Calculated properties

| Crystal | Symmetry | Theory | Result | measured |
|---|---|---|---|---|
| Rh2O3(III)-type In$_{2}$O$_{3}$ | - | HSE06 | ε$_{∞}$ 4.28; optical refractive index 2.07; birefringence magnitude 0.024; normal-incidence reflectance below the band gap 0.121; clamped-ion polarisability 7.81 Å³ per formula unit | In2O3 (Ia-3): electronic permittivity 4.08 (single crystal); In2O3 (cubic, Tl2O3 type, Ia-3): refractive index 2.08 (at 589.3 nm) |
| rhombohedral TlErTe$_{2}$ | R$\bar{3}$m | HSE06 | ε$_{∞}$ 8.68; optical refractive index 2.95; birefringence magnitude 0.118; normal-incidence reflectance below the band gap 0.243; clamped-ion polarisability 23.0 Å³ per formula unit | - |
| orthorhombic CsPbCl$_{3}$ | Pnma | r2SCAN and r2SCAN+rVV10 | ε$_{∞}$ 3.52; ionic permittivity 12.0; optical refractive index 1.88; birefringence magnitude 0.035; normal-incidence reflectance below the band gap 0.093; clamped-ion polarisability 18.8 Å³ per formula unit | - |
| tetragonal LaYO$_{2}$Te | I4mm | HSE06 | ε$_{∞}$ 6.05; optical refractive index 2.46; birefringence magnitude 0.246; normal-incidence reflectance below the band gap 0.178; clamped-ion polarisability 15.6 Å³ per formula unit | - |
| Na2Sn(C2O4)2 | C2/c | HSE06 | ε$_{∞}$ 2.71; optical refractive index 1.65; birefringence magnitude 0.125; normal-incidence reflectance below the band gap 0.060; clamped-ion polarisability 16.3 Å³ per formula unit | - |
| ZnIn3AsTe4 | P1 | r2SCAN and r2SCAN+rVV10 | ε$_{∞}$ 9.39; ionic permittivity 2.94; optical refractive index 3.06; birefringence magnitude 0.030; normal-incidence reflectance below the band gap 0.258; clamped-ion polarisability 51.0 Å³ per formula unit | - |
| Ti3V2O9 | C2/c | HSE06 | ε$_{∞}$ 5.91; optical refractive index 2.43; birefringence magnitude 0.105; normal-incidence reflectance below the band gap 0.174; clamped-ion polarisability 21.5 Å³ per formula unit | - |
| monoclinic Li$_{3}$Y(BO$_{3}$)$_{2}$ | P2$_{1}$/c | r²SCAN | ε$_{∞}$ 2.79; ionic permittivity 4.77; optical refractive index 1.67; birefringence magnitude 0.065; normal-incidence reflectance below the band gap 0.063; clamped-ion polarisability 10.9 Å³ per formula unit | - |
| rhombohedral Ca$_{2}$Zr$_{7}$O$_{16}$ | R$\bar{3}$ | r²SCAN | ε$_{∞}$ 4.48; lowest Γ-point optical vibrational wavenumber 116 cm-1; maximum phonon frequency ω$_{max}$ at Γ (with NAC) 785 cm-1; mean infrared-active phonon frequency 251 cm-1 | - |
| beta-La2WO6 | P212121 | r²SCAN | ε$_{∞}$ 4.71; lowest Γ-point optical vibrational wavenumber 39 cm-1; maximum phonon frequency ω$_{max}$ at Γ (with NAC) 884 cm-1; mean infrared-active phonon frequency 93 cm-1 | - |
| orthorhombic Y$_{2}$TiO$_{5}$ | Pnma | r²SCAN | ε$_{∞}$ 5.25; lowest Γ-point optical vibrational wavenumber 88 cm-1; maximum phonon frequency ω$_{max}$ at Γ (with NAC) 699 cm-1 | - |
| melilite-type Sr$_{2}$ZnGe$_{2}$OS$_{6}$ | - | r²SCAN | ε$_{∞}$ 4.49; ionic permittivity 3.99; optical refractive index 2.12; birefringence magnitude 0.068; normal-incidence reflectance below the band gap 0.129; clamped-ion polarisability 35.5 Å³ per formula unit | - |
| triclinic AgBiFe$_{2}$O$_{6}$(O$_{2}$) | P1 | PBEsol+U | ε$_{∞}$ 21.6; ionic permittivity 16.0; optical refractive index 4.65; birefringence magnitude 2.027; normal-incidence reflectance below the band gap 0.418; clamped-ion polarisability 31.1 Å³ per formula unit | - |
| NaCl-type MgTe | - | HSE06 | ε$_{∞}$ 7.69; optical refractive index 2.77; birefringence magnitude 0.000; normal-incidence reflectance below the band gap 0.221; clamped-ion polarisability 8.57 Å³ per formula unit | - |
| orthorhombic Zn$_{2}$SnO$_{4}$ | Cmmm | r²SCAN | ε$_{∞}$ 4.32; ionic permittivity 15.6; optical refractive index 2.08; birefringence magnitude 0.051; normal-incidence reflectance below the band gap 0.123; clamped-ion polarisability 10.3 Å³ per formula unit | Zn2SnO4 (Fd-3m): electronic permittivity 4.13 (film, optical reflectance), refractive index 2 |
| CaY2Te4 | P2/m | r2SCAN and r2SCAN+rVV10 | ε$_{∞}$ 7.30; ionic permittivity 7.11; optical refractive index 2.70; birefringence magnitude 0.284; normal-incidence reflectance below the band gap 0.211; clamped-ion polarisability 38.7 Å³ per formula unit | - |